Task: estimate the SevenNet-0 (machine-learned potential) result for NbW₂Si₆ (space group Fmmm, no. 69).
Answer: bulk elastic modulus 204 GPa

Q: What does r2SCAN give for CsGaTe2 (space group Immm)?
A: The density ρ is 4.37 g/cc, the energy above the lowest-energy combination of other phases is 44 meV atom⁻¹ and the cohesive energy per atom is 2.88 eV atom⁻¹.

Q: What does r2SCAN give for AlBa₃O₄Cl (space group I4/mcm, no. 140)?
A: The E_f is -2.88 eV atom⁻¹.

Task: estimate the PBE result for BeNi₃W₂ (space group P6₃/mmc, no. 194).
Answer: shear modulus of elasticity 125.2 GPa and Young's modulus 323 GPa

Task: estimate the r2SCAN+rVV10 result for Zr2CBr2 (space group P-3m1) (wavelength: 633, thickness: 10).
Answer: minimum principal-axis plasma energy ħω_p,min 0.35 eV, first plasmon energy 1.71 eV and spectral width of the transparent region above the lowest plasmon frequency 0.00 eV

Q: What does r2SCAN+D3(BJ) give for GaSrSiH (space group P3m1, no. 156) (ε_biax = +2% in the (0001) plane, all other strains zero)?
A: The hole conductivity effective mass (directional harmonic mean) is 0.705 m₀, the E(ε) − E(0) is 7.791 meV atom⁻¹ and the average in-plane stress (σ_xx + σ_yy)/2 (tensile > 0) is 3.568 GPa.

Task: estimate the r2SCAN+rVV10 result for O3-potassium chromite.
Answer: density ρ 4.33 g/cc and cohesive energy per atom 4.80 eV atom⁻¹

Task: estimate the r2SCAN result for Mn3IrC (space group Pm-3m).
Answer: E_f -0.16 eV atom⁻¹

Q: What does r2SCAN give for SnBaN₂ (space group P6₃/mmc, no. 194)?
A: The magnetic moment per atom is 0.00 μB/atom.

In the lab, InSb2Se4Br (C2/m) shows a band gap of 1.35 eV (UV-vis diffuse reflectance).
Task: estimate the HSE06 result for InSb₂Se₄Br (space group C2/m, no. 12).
Answer: calculated E_g^dir 1.69 eV

Q: What does r2SCAN give for LiC (space group Immm, no. 71) (ε_biax = +1.6% in the (001) plane, all other strains zero)?
A: The calculated direct gap E_g,dir is 3.928 eV.

Q: What does r2SCAN give for NiYGe₂ (space group Cmcm, no. 63)?
A: The density ρ is 6.91 g/cc, the energy above the lowest-energy combination of other phases is -16 meV atom⁻¹, the cohesive energy per atom is 4.88 eV atom⁻¹ and the DOS at E_F is 0.40 per eV per atom.

Q: What does GFN1-xTB (tight binding) give for ZrSSe (space group P3m1) (remark: doubtful: it relaxed to a cell whose proportions differ from the given one's by over 8%)?
A: The volume per atom is 23.0 A^3/atom.

Task: estimate the r2SCAN+rVV10 result for WNa₂K₂O₅ (space group C2/m, no. 12).
Answer: density ρ 4.07 g/cc and cohesive energy per atom 4.85 eV atom⁻¹

Task: estimate the r2SCAN+rVV10 result for LaGeI (space group P3̄m1, no. 164).
Answer: E_f -1.29 eV atom⁻¹

Q: What does PBEsol give for rhombohedral germanium telluride (+3% biaxial strain parallel to (112̄0))?
A: The lowest zone-center optical phonon frequency (negative if imaginary) is 78.86 cm^-1.

Q: What does PBEsol give for HfSi₂N₄ (space group Pm, no. 6) (in the GeSi₂N₄ lattice)?
A: The mean nearest-neighbour distance is 1.734 Å and the average distance from the Hf site to its 4 nearest neighbors is 1.962 Å.

Task: estimate the PBEsol result for KLiTe (space group P4/nmm).
Answer: bulk elastic modulus 22 GPa

Q: What does HSE06 give for CdRbSbTe₃ (space group Cmc2₁, no. 36)?
A: The calculated E_g^dir is 1.15 eV.

Q: What does r2SCAN+U give for MnHgCs₂Cl₆ (space group Fm3̄m, no. 225)?
A: The density ρ is 4.28 g/cc and the energy above the lowest-energy combination of other phases is 16 meV atom⁻¹.

Task: estimate the PET-OMAD-S (machine-learned potential) result for chalcopyrite silver indium sulfide (space group I4̄2d, no. 122).
Answer: lowest zone-center optical phonon frequency (negative if imaginary) 34.34 cm^-1

Task: estimate the spin-polarised G0W0 from r2SCAN result for rhodochrosite (manganese carbonate).
Answer: r²SCAN-based G₀W₀ offset of the lowest unoccupied d level above the conduction band edge 0.00 eV

Task: estimate the PBE result for Fe₂LiP₂ (space group I4/mmm, no. 139).
Answer: density ρ 4.70 g/cc, energy above the lowest-energy combination of other phases 30 meV atom⁻¹, cohesive energy per atom 4.30 eV atom⁻¹ and DOS at E_F 0.76 per eV per atom

Task: estimate the r2SCAN result for Cr₄SiS₈ (space group F4̄3m, no. 216).
Answer: density ρ 3.41 g/cc, energy above the lowest-energy combination of other phases 47 meV atom⁻¹ and cohesive energy per atom 4.18 eV atom⁻¹